{"compound": "SmAgTe2", "space_group": "P-3m1", "method": "HSEsol", "V/N [Å3/atom]": 28.6}
{"compound": "Ba3PI3", "space_group": "R3m", "method": "r²SCAN+rVV10", "V/N [Å3/atom]": 44.6}
{"compound": "zinc-blende InP", "space_group": "F-43m", "system": "under 4 GPa pressure", "method": "PET-OMAD-S (machine-learned potential)", "V/N [Å3/atom]": 24.1, "measured": "InP (F-43m) at ambient pressure: volume 25.27 Å³/atom (diffraction)"}
{"compound": "Cs2PtF6", "space_group": "P-3m1", "method": "r²SCAN", "V/N [Å3/atom]": 18.7}